Calculated properties

Crystal	Symmetry	Functional	Remark	Enthalpy of formation [eV/atom]	experiment
In2 O6 Ru1	Pbcn, orthorhombic	r2SCAN	-	-1.36	-
Hf1 Na2 S3	C2/m, monoclinic	r2SCANh	-	-1.75	-
Cs2HgSnSe4	P-1	r2SCAN+rVV10	-	-0.88	-
Al1 Ca4 Mg3	P4/mmm, tetragonal	r2SCAN	-	-0.11	-
cesium trifluoromethanolate	P2_1/c, monoclinic	LDA	doubtful: it includes the strain energy of another functional's geometry	-2.20	-
Cl6 Sr1 Ti1 Tl1	Cc, monoclinic	r2SCAN+U+rVV10	-	-2.04	-
Fe1 Ge1 Ni2	Fm-3m, cubic	MACE-MPA-0 (machine-learned potential)	-	-0.11	Fe1 Ge1 Ni2 (alloy, Pm-3m): formation enthalpy = -103.2 kJ/mol (high-temperature direct reaction calorimetry)
Mo5 N29 Ti25	P4/m, tetragonal	r2SCAN	-	-1.69	-
Ge1 O5 Sr1 Zr1	C2/c, monoclinic	r2SCAN	-	-2.99	-
Cu1 In3 La6	Pnnm, orthorhombic	r2SCAN	-	-0.40	-
Br4 Cs1 In1 Sn1	I4mm, tetragonal	r2SCAN+rVV10	-	-1.10	-
Nb2 Pt1 Ta5	C2/m, monoclinic	r2SCAN	-	-0.19	-
Ac3SiSe2	Immm	r2SCAN+rVV10	-	-1.77	-
GaHCl2	C2/c	r2SCAN+rVV10	-	-0.92	-
Ba2 Co1 Cu1 N2	Pmmm, orthorhombic	PET-OMat-S (machine-learned potential)	-	-0.32	-
Cl8 Ge2 Sn1 Zn1	P-1, triclinic	r2SCAN+rVV10	-	-1.07	-
B6 Mo2 Ta3 W1	C2, monoclinic	PBEsol	-	-0.70	-
zinc-blende boron antimonide	-	PBE	-	0.36	-
FeIr2Mg3	P4/mmm	LDA	not the ground state	-0.05	-
Ag2 Al1 Mg3 Y3	P-62m, hexagonal	r2SCAN	-	-0.28	-
Nb1 O6 Rb2 Ta1	R3m, rhombohedral	r2SCAN	-	-2.76	-
C13H13NO2	Cc	r2SCAN+rVV10	-	-0.13	-
Hg2 Mg1 Te4 Zn1	R3m, rhombohedral	PBEsol	-	-0.24	-
B1 In1 Sb2	P-4m2, tetragonal	TM	-	0.42	-